First-principles data

compound & symmetry & case & method & remark & result & experiment \\
\hline
ZnS & P63mc & - & PBEsol & - & cell volume per atom 19.2 Å³/atom & volume 19.78 Å³/atom (16-layer polytype, diffraction) \\
rhombohedral Y$_6$TaO$_{12}$ & R-3 & - & OFR2 & - & density of states within about 0.4 eV of the Fermi energy 0.556 states/eV per atom & - \\
rhombohedral Tb$_3$Au$_3$GeSb$_3$(10-11) & R3c & - & r2SCAN & - & γ$_{surf}$ 1.02 J m⁻² & - \\
triclinic CuMg$_2$(PO$_4$)$_2$ & P-1 & - & r2SCAN & - & r.m.s. amplitude of vibration of phosphorus parallel to the a axis at 298 K 0.065 angstrom; √⟨u_b²⟩ of P at 298 K 0.068 angstrom; P c-axis RMS displacement at 298 K 0.067 angstrom; r.m.s. amplitude of vibration of oxygen parallel to the a axis at 298 K 0.085 angstrom; √⟨u_b²⟩ of O at 298 K 0.086 angstrom; O c-axis RMS displacement at 298 K 0.088 angstrom & - \\
trigonal Ag$_2$FeScO$_4$ & P-3m1 & T = 300 K & r²SCAN+U & - & phononic part of the thermal conductivity 20 W/m-K; lattice thermal conductivity κ$_{pure}$ of isotopically pure material 20 W/m-K; polycrystalline lattice thermal conductivity (100 nm grain size) 12 W/m-K; lattice contribution to the thermal diffusivity 7.6 mm²/s; heat capacity at constant volume (C$_v$) 2.55 MJ/(m³ K); heat-capacity-weighted mean anharmonic linewidth relative to frequency (%) 2.2 & - \\
monoclinic SnAu$_2$SbBi$_2$ & Cm & - & HSE06 & doubtful: it relaxed to a cell whose proportions differ from the given one's by over 8% & density of states within about 0.2 eV of the Fermi energy 0.286 states/eV per atom & - \\
brownmillerite Sr$_2$ScGaO$_5$ & - & - & r2SCAN & - & elastic stiffness constant C$_{11}$ 191 GPa; elastic stiffness constant C$_{12}$ 85.8 GPa; elastic stiffness constant C$_{13}$ 67.5 GPa; elastic stiffness constant C$_{22}$ 226 GPa; elastic stiffness constant C$_{23}$ 80.9 GPa; elastic stiffness constant C$_{33}$ 223 GPa & - \\
rhombohedral Na$_3$MoO$_3$F$_3$ & R3 & holes & HSE06+SOC & The holes are so heavy that they may hop rather than move in bands, which the calculation assumes & peak τ-scaled power factor σS²/τ at 300 K 8.5 ×10¹⁰ W/(m K² s); peak τ-scaled power factor σS²/τ at 600 K 6.7 ×10¹⁰ W/(m K² s); peak τ-scaled power factor σS²/τ at 900 K 5.4 ×10¹⁰ W/(m K² s) & - \\